Formula  Symmetry  System  Theory  Average volume per atom [Å³ per atom]  experimental value
Y3InAl3  C2/m  -  r²SCAN  24.5  -
RbCeCu2P2  P-3m1  -  r²SCAN  21.9  -
GaAl5P4As2  Cm  +1% (001) biaxial strain  PET-OMAD-S+D3(BJ) (machine-learned potential)  20.9  -
NdPS4  I41/acd  -  r²SCAN  24.3  volume 23.57 Å³/atom (diffraction)
ZrSiC2  Cm  -  SevenNet-l3i5 (machine-learned potential)  13.2  -
Ba3BiSnO4  P-1  -  r²SCAN  27.2  -
CdSn4Te5  I4/mmm  -  PET-OMat-S (machine-learned potential)  32.1  -
Nb5Mn4Ru  P4/mmm  -  GGA-PBEsol  14.2  -
orthorhombic arsenic(V) oxide  -  -  r2SCAN+rVV10  12.1  volume 12.07 Å³/atom (diffraction)
Sr10Cu5W4MoO30  I4/m  -  r²SCAN  12.4  -
SrAg2S2  I41/amd  -  HSE  24.3  -
YRu2BP  Cmcm  -  optPBE-vdW  15.3  -
NiCoMoS4  C2  -  r2SCAN+rVV10  15.6  -
RhVO4 (rhodium vanadate)  I41md  -  r²SCAN  10.1  -
Sr4YbF10  I4/mmm  -  r²SCAN  15.8  -
LaPtAu2  C2/c  at 3 GPa  GGA-PBEsol  20.4  -
H2Ba2SOI2  Cm  -  r2SCAN+rVV10  26.3  -
AgCu4CoSn2  Pmm2  -  GGA-PBEsol  14.3  -
Ti3Sn  Pm-3m  +1% uniaxial strain parallel to [111]  r²SCAN  18.0  -
FeS6F2  P-1  spins alternating (100) planes  r2SCAN+rVV10  18.3  -
Sr3NpO6  R-3  -  r²SCAN  17.3  -
AgGaS0.208Se1.792  I-42d  random alloy  r²SCAN  24.5  -
MgMnP2O7  P21/c  -  r2SCAN+U  11.4  -
Li2RhGa  F-43m  -  MACE-MPA-0 (machine-learned potential)  13.6  volume 13.72 Å³/atom (diffraction)